tetragonal ZnBa$_2$S$_2$F$_2$ (P$\bar{4}$m2, #115) was studied in HSE06 hybrid DFT, where its calculated E$_g$ (direct) equals 3.30 eV and its calculated fundamental gap including spin–orbit effects equals 3.27 eV. Within HSE06 hybrid DFT, hexagonal zinc telluride (P6$_3$mc, #186) is found to have a calculated E$_g$ (direct) of 2.26 eV and a calculated fundamental gap including spin–orbit effects of 1.95 eV. Experimentally, ZnTe (P63mc) has a band gap of 2.3 eV (nanostructure, micro-photoluminescence of single nanowires at room temperature).